DFT results

iron dihydroxide (No. 164)
functional: r2SCAN+U+rVV10
volume: 8.2 Å3/atom
measured: Fe(OH)2 (Cmcm): volume 7.45 Å³/atom (diffraction)

Sr₂Rh (No. 225)
functional: r2SCAN
volume: 32.4 Å3/atom

Ca₂AuIn₈ (No. 123)
functional: r2SCAN
volume: 25.2 Å3/atom

TiTaC₂ (No. 123)
functional: r2SCAN
volume: 10.7 Å3/atom

Gd₁₆MnSi₇O₄₀ (No. 1)
functional: r2SCAN
volume: 13.0 Å3/atom

Cs3AlF6 (R-3)
functional: r2SCAN
volume: 19.9 Å3/atom
measured: Cs3AlF6 (Fm-3m): volume 20.26 Å³/atom (diffraction)

La₃FeBi (No. 160)
functional: AM05
volume: 28.1 Å3/atom

Pb₂NbIrO₆ (No. 123), P4/mmm order with 67% unlike pairs
functional: CHGNet 0.3.0 (machine-learned potential)
volume: 13.4 Å3/atom

Lu₂Sc₄TaO₁₂ (No. 1)
functional: PBEsol
volume: 11.7 Å3/atom

LuAgOTe (P4/nmm)
functional: r2SCAN
volume: 19.7 Å3/atom

La8CoRh2Pt (P2/m)
functional: r2SCAN
volume: 32.2 Å3/atom

CaIrO₄ (No. 60)
functional: r2SCAN
volume: 13.5 Å3/atom